DFT-HSE06 gives CsLaNb2O7 in Pmc2_1, no. 26 a calculated least direct gap of 3.71 eV and a density of 5.50 g/cm³.

DFT-r2SCAN predicts that La3PtSi3 in C2/m, no. 12 has a nearest neighbours (Si–Si) of 2.39 Å, a nearest neighbours (Pt–Si) of 2.50 Å and a nearest neighbours (La–Si) of 3.06 Å.

r2SCAN+rVV10 gives Fm-3m KCl(100) on P4/mmm K2PdCl4(001) a work of separation of 0.211 J/m², a shortest distance across of 3.02 Å and an interface dipole of 1.23 eV.

PET-OMAD-S (machine-learned potential) predicts that chalcopyrite BeSiAs2 in I-42d has an elastic constant C44 of 66.44 GPa, a highest zone-centre vibration of the computed cell of 557.7 cm⁻¹, a Poisson's ratio (Hill average) of 0.224, a longitudinal speed of sound in a polycrystal of 5.930 km/s, a transverse speed of sound in a polycrystal of 3.538 km/s and an elastic Debye temperature of 438.4 K.

DFT-r2SCAN predicts that Y4RuSe3 in Cmmm has a resistivity times mean free path along worst axis of 45.7 ×10⁻¹⁶ Ω m².

DFT (LDA) gives the (0 1 0) facet of AlAsGa4Sb4 in Cm, no. 8 (4.3 Å thick film) a surface ionization energy of 5.01 eV.

DFT-r2SCAN predicts that a defect pair of a selenium dopant on an arsenic site and a gallium vacancy (SeAs–VGa) in zinc-blende gallium monoarsenide (remark: v_Ga can rearrange into a lower defect) has a binding energy (positive if they attract) (Se_As(+1) + v_Ga(-1) → Se_As–v_Ga(0)) of 0.91 eV, a binding energy (positive if they attract) (Se_As(+1) + v_Ga(-2) → Se_As–v_Ga(-1)) of 1.16 eV and a binding energy (positive if they attract) (Se_As(+1) + v_Ga(-3) → Se_As–v_Ga(-2)) of 1.36 eV.

a hybrid's calculation of manganese's light (HSE06 ΔSCF on r2SCAN+U's structure, scaled to measurement) predicts that CaF2 in Fm-3m has an energy of Mn²⁺'s emission of 2.451 eV.

r2SCAN+rVV10 with HSE06 band edges gives a native sulfur interstitial (S_i) in antimony thiophosphate in P-1, no. 2 a unpaired electrons (charge +2) of 0.00, a unpaired electrons (charge +1) of 1, a unpaired electrons (charge 0) of 0.00 and a unpaired electrons (charge -2) of 0.00.

DFT-r2SCAN predicts that F5KTc in C2/c, no. 15 has an electron density of states mass of 7.0 m_e, an effective density of conduction states at 300 K of 4.6e+20 per cm³, a distance to the next conduction band of its spin of 0.41 eV, a hole mass of 36 m_e, a hole density of states mass of 19 m_e and an effective density of valence states at 300 K of 2.1e+21 per cm³.

DFT-PBEsol gives AuMn2Ni2 in P4/mbm, no. 127 a volume of 12.7 Å³/atom.

r2SCAN+D3(BJ) predicts that NbS8Sn2Ti in P2/m, no. 10 has a mean distance from the Nb site to its 6 nearest neighbours of 2.475 Å.

r2SCAN with spin–orbit coupling predicts that Nb3Mo2Fe in Cmmm has a magnetic anisotropy constant of 0.18 MJ/m³, a magnetic anisotropy energy of 0.11 meV per magnetic atom and a spin magnetisation of 0.16 T.

DFT-HSE06 gives As on Se's site in RhPSe in P213 a transition level above valence band (0/-1) of 0.01 eV and a transition level below conduction band (0/-1) of 1.84 eV.

DFT-r2SCAN gives Nb2Pd3Se8 in Pbam, no. 55 a strongest infrared line of 236 cm-1, a strongest infrared line's intensity of 299 km/mol, a total infrared intensity of 973 km/mol and a highest polar longitudinal frequency of 290 cm-1.

DFT-r2SCAN gives Ca5In6Sc in Immm, no. 71 an elastic constant (C44) of 41.9 GPa, an elastic constant (C55) of 8.7 GPa and an elastic constant (C66) of 37.8 GPa.

r2SCAN+U gives O6VY3 in R-3, no. 148 a magnetisation of 0.17 T.

r2SCAN+U predicts that BaF6V in C2/m, no. 12 has an energy above hull of 0.0 meV/atom and a density of 4.46 g/cm³.

DFT-r2SCAN predicts that ordered TiGe0.5Si0.5 in P2_1/m, no. 11 has a percent change of axes for 1 percent of volume (a) of 0.30, a percent change of axes for 1 percent of volume (b) of 0.29 and a percent change of axes for 1 percent of volume (c) of 0.41.

DFT-r2SCAN predicts that CdMg3S3Se in R3m, no. 160 has a density of 3.089 g/cm³, a mean distance to the nearest neighbour of 2.478 Å, a lattice constant a of 4.092 Å, a lattice constant c of 40.09 Å and a mean distance from the Mg site to its 4 nearest neighbours of 2.497 Å.

DFT-r2SCAN predicts that C6NbTa2U3 in C2/m, no. 12 has an energy of formation of -0.58 eV/atom.

r2SCAN+rVV10 predicts that platinum(111) on top of lead tungstate (101) (scheelite structure) has a spacing of 2.20 Å.

r2SCAN+U+rVV10 gives ZnNi2O3(O2) in Pmmn a states at the Fermi level per eV per atom of its element (Zn 3d) of 0.015, a states at the Fermi level per eV per atom of its element (Ni 3d) of 0.19 and a states at the Fermi level per eV per atom of its element (O 2p) of 0.14.

r2SCAN+rVV10 shifted to the HSE06 gap gives C4CsI18Y10 in P-1, no. 2 a refractive index at long wavelengths of 2.43, an electronic permittivity of 5.90, a refractive index at 589 nm of 2.59 and a birefringence at long wavelengths of 0.167.